Calculated properties

At the DFT (r2SCAN) level, Mn4Pd5Ag (Pmmm) shows an energy above hull of 5 meV/atom, a cohesive energy of 4.09 eV/atom, a states at Fermi level of 0.16 per eV per atom, an unenhanced Sommerfeld coefficient of 3.8 mJ/(mol K²) and a density of 9.51 g/cm³.
At the DFT (r2SCAN) level, tetragonal intermetallic ScRhIn5 (P4/mmm) shows an energy above hull of 0.0 meV/atom, a cohesive energy of 3.53 eV/atom, a states at Fermi level of 0.30 per eV per atom, an unenhanced Sommerfeld coefficient of 4.90 mJ/(mol K²) and a density of 7.86 g/cm³.
According to DFT (r2SCAN), AuInS2 (R-3m) has a lowest optical phonon at the zone centre (negative if imaginary) of 65.42 cm⁻¹, a mean linear thermal expansion coefficient at 300 K of 5.885 10⁻⁶/K, a thermal expansion coefficient across the c axis at 300 K of 6.624 10⁻⁶/K, a thermal expansion coefficient along the c axis at 300 K of 4.406 10⁻⁶/K, a mean Grüneisen parameter at 300 K of 0.652 and a heat capacity at constant pressure at 300 K of 91.64 J/(mol K).
According to PBEsol+DMFT, tetragonal intermetallic Co2CuIn (P4/mmm) has an electronic heat capacity coefficient γ of 75.12 mJ/(mol K²).
At the DFT (r2SCAN) level, tetragonal Cu2FeSnS4 (CFTS) (I-42m) shows a vibrational entropy (50 K) of 30.4 J/(mol K), a vibrational entropy (100 K) of 85.6 J/(mol K), a vibrational entropy (200 K) of 182.4 J/(mol K), a vibrational entropy (298 K) of 251.2 J/(mol K), a vibrational entropy (600 K) of 384.0 J/(mol K) and a vibrational entropy (1000 K) of 484.8 J/(mol K).
According to DFT (r2SCAN), orthorhombic intermetallic Sr6Au2In (Immm) has an energy above hull of 31 meV/atom, a cohesive energy of 2.74 eV/atom, a states at Fermi level of 0.75 per eV per atom, an unenhanced Sommerfeld coefficient of 15.93 mJ/(mol K²), a density of 5.14 g/cm³ and a formation energy with spin-orbit coupling of -0.521 eV/atom.
At the DFT (r2SCAN) level, Sr5(PO4)3F (P63/m) shows a vibrational entropy (50 K) of 38 J/(mol K), a vibrational entropy (100 K) of 132 J/(mol K), a vibrational entropy (200 K) of 309 J/(mol K), a vibrational entropy (298 K) of 445 J/(mol K), a vibrational entropy (600 K) of 743 J/(mol K) and a vibrational entropy (1000 K) of 991 J/(mol K).
At the DFT (r2SCAN) level, Na4MgGe2Se6 (C2) shows a vibrational entropy (50 K) of 64 J/(mol K), a vibrational entropy (100 K) of 185 J/(mol K), a vibrational entropy (200 K) of 368 J/(mol K), a vibrational entropy (298 K) of 488 J/(mol K), a vibrational entropy (600 K) of 708 J/(mol K) and a vibrational entropy (1000 K) of 872 J/(mol K).
At the DFT (r2SCAN) level, chalcopyrite ZnGeAs2 (I-42d) shows a volume at 300 K of 22.70 Å³/atom, a density at 300 K of 5.26 g/cm³, a static bulk modulus of 70 GPa, a bulk modulus at 0 K of 69 GPa, a bulk modulus at 300 K of 68 GPa and a heat capacity at constant pressure at 300 K of 93.6 J/(mol K). Measurements on it find a volume of 22.40 Å³/atom (diffraction) and a density of 5.32 g/cm³ (chalcopyrite).
According to DFT (r2SCAN), monoclinic manganese titanium selenide (Mn2TiSe4) (Cm) has a vibrational entropy (50 K) of 29.4 J/(mol K), a vibrational entropy (100 K) of 93.1 J/(mol K), a vibrational entropy (200 K) of 193.2 J/(mol K), a vibrational entropy (298 K) of 258.3 J/(mol K), a vibrational entropy (600 K) of 377.3 J/(mol K) and a vibrational entropy (1000 K) of 465.5 J/(mol K).
According to DFT-PBEsol, scheelite-type BaWO4 (I41/a) has a mean linear thermal expansion coefficient at 300 K of 12.03 10⁻⁶/K, a mean Grüneisen parameter at 300 K of 1.146, a heat capacity at constant pressure at 300 K of 118.20 J/(mol K) and an entropy at 298.15 K of 156.06 J/(mol K). In the lab, BaWO4 (I41/a) shows a linear thermal expansion coefficient of 23 10⁻⁶/K (tetragonal, along c), a heat capacity of 133.8 J/(mol K) (298 K) and a standard entropy of 154.1 J/(mol K) (298 K).
At the PBEsol+DMFT level, cubic intermetallic HfZrIrCo (F-43m) (remark: not the ground state) shows an electronic heat capacity coefficient γ of 20.792 mJ/(mol K²).
According to DFT (r2SCAN), trigonal intermetallic Ca2In6Sn (P-3m1) has an energy above hull of 75 meV/atom, a cohesive energy of 2.75 eV/atom, a states at Fermi level of 0.39 per eV per atom, an unenhanced Sommerfeld coefficient of 8.37 mJ/(mol K²), a density of 5.97 g/cm³ and a formation energy with spin-orbit coupling of -0.324 eV/atom.
At the r2SCAN+rVV10 level, monoclinic gold niobium selenide (AuNb2Se6) (C2/m) shows an energy above hull of 20 meV/atom, a cohesive energy of 4.42 eV/atom, a states at Fermi level of 0.34 per eV per atom, an unenhanced Sommerfeld coefficient of 7.20 mJ/(mol K²), a density of 6.98 g/cm³ and a formation energy with spin-orbit coupling of -0.698 eV/atom.
According to DFT (r2SCAN), monoclinic intermetallic La6YIn2 (C2/m) has an energy above hull of 64 meV/atom, a cohesive energy of 3.90 eV/atom, a states at Fermi level of 0.90 per eV per atom, an unenhanced Sommerfeld coefficient of 18.99 mJ/(mol K²) and a density of 6.43 g/cm³.
At the PBEsol+DMFT level, trigonal intermetallic Ir7Mn2 (P-31m) (remark: not the ground state) shows an electronic heat capacity coefficient γ of 60.669 mJ/(mol K²).
According to r2SCAN, harmonic, at constant volume, tetragonal strontium titanium nitride (SrTiN2) (P4/nmm) has a harmonic heat capacity at 298 K by r2SCAN of 76.8 J/(mol K).
At the DFT (r2SCAN) level, hexagonal CaAlAsO (P63mc) shows a vibrational entropy (50 K) of 6.4 J/(mol K), a vibrational entropy (100 K) of 25.6 J/(mol K), a vibrational entropy (200 K) of 66.0 J/(mol K), a vibrational entropy (298 K) of 97.2 J/(mol K), a vibrational entropy (600 K) of 160.4 J/(mol K) and a vibrational entropy (1000 K) of 210.0 J/(mol K).
At the PBEsol+DMFT level, tetragonal intermetallic AuPdSn4 (I-4m2) shows an electronic heat capacity coefficient γ of 6.114 mJ/(mol K²).
According to DFT (r2SCAN), orthorhombic intermetallic Ti5Ru6Sn (Immm) has an energy above hull of 8 meV/atom, a cohesive energy of 6.14 eV/atom, a states at Fermi level of 0.12 per eV per atom, an unenhanced Sommerfeld coefficient of 3.4 mJ/(mol K²), a density of 9.05 g/cm³ and a formation energy with spin-orbit coupling of -0.765 eV/atom.
According to DFT (r2SCAN), orthorhombic lanthanum zinc silicide (La12ZnSi5) (Immm) has an energy above hull of 50 meV/atom, a cohesive energy of 4.49 eV/atom, a states at Fermi level of 0.92 per eV per atom, an unenhanced Sommerfeld coefficient of 39.1 mJ/(mol K²) and a density of 5.73 g/cm³.
According to PBEsol+DMFT, monoclinic nickel vanadium oxide (NiVO4) (P2/c) has an electronic heat capacity coefficient γ of 30.672 mJ/(mol K²).
According to PBEsol+DMFT, Ti4AlN3 (P63/mmc) has an electronic heat capacity coefficient γ of 3.216 mJ/(mol K²). In experiments on Ti4AlN3 (P63/mmc), the Sommerfeld coefficient is 8.08 mJ/(mol K²).
According to DFT (r2SCAN), orthorhombic lanthanum carbide (La4C5) (Pbam) has an energy above hull of 4 meV/atom, a cohesive energy of 6.28 eV/atom, a states at Fermi level of 0.46 per eV per atom, an unenhanced Sommerfeld coefficient of 9.63 mJ/(mol K²) and a density of 5.73 g/cm³.
According to DFT (r2SCAN), rhombohedral intermetallic Ba6PtCuAu2 (R3) has an energy above hull of 61 meV/atom, a cohesive energy of 3.36 eV/atom, a states at Fermi level of 0.63 per eV per atom, an unenhanced Sommerfeld coefficient of 14.9 mJ/(mol K²), a density of 5.76 g/cm³ and a formation energy with spin-orbit coupling of -0.480 eV/atom.
According to r2SCAN+U, tetragonal strontium iron hafnium oxide (Sr2FeHfO6) (P4/mmm) has an energy above hull of 45 meV/atom, a states at Fermi level of 0.07 per eV per atom, an unenhanced Sommerfeld coefficient of 1.5 mJ/(mol K²), a density of 6.57 g/cm³ and a formation energy with spin-orbit coupling of -2.943 eV/atom.
At the PBEsol+DMFT level, orthorhombic Hf2NbSi2Ge (Cmmm) shows an electronic heat capacity coefficient γ of 6.822 mJ/(mol K²).
At the r2SCAN+U level, A-site-ordered perovskite BiCu3Cr4O12 shows an energy above hull of 32 meV/atom, a states at Fermi level of 0.20 per eV per atom, an unenhanced Sommerfeld coefficient of 9.6 mJ/(mol K²), a density of 6.81 g/cm³ and a formation energy with spin-orbit coupling of -1.604 eV/atom.
According to DFT (r2SCAN), the AuPb2 intermetallic has a volume change on forming from the elements of -1.48 %, a heat of formation of -23.61 kJ/mol and an energy above competing phases of -5.52 kJ/mol.
At the DFT (r2SCAN) level, tetragonal intermetallic Ti6FeIr (I4/mmm) shows an energy above hull of 61 meV/atom, a cohesive energy of 5.29 eV/atom, a states at Fermi level of 1.13 per eV per atom, an unenhanced Sommerfeld coefficient of 21.28 mJ/(mol K²), a density of 7.10 g/cm³ and a formation energy with spin-orbit coupling of -0.303 eV/atom.
According to DFT (r2SCAN), NbPd7Pt4 (P-1) has an energy above hull of 38 meV/atom, a cohesive energy of 5.06 eV/atom, a states at Fermi level of 0.96 per eV per atom, an unenhanced Sommerfeld coefficient of 27.1 mJ/(mol K²), a density of 14.76 g/cm³ and a formation energy with spin-orbit coupling of -0.240 eV/atom.
At the DFT (r2SCAN) level, tetragonal yttrium copper aluminum silicide (Y2Cu4AlSi3) (P-4m2) shows an energy above hull of 10 meV/atom, a cohesive energy of 4.74 eV/atom, a states at Fermi level of 0.29 per eV per atom, an unenhanced Sommerfeld coefficient of 6.8 mJ/(mol K²) and a density of 5.70 g/cm³.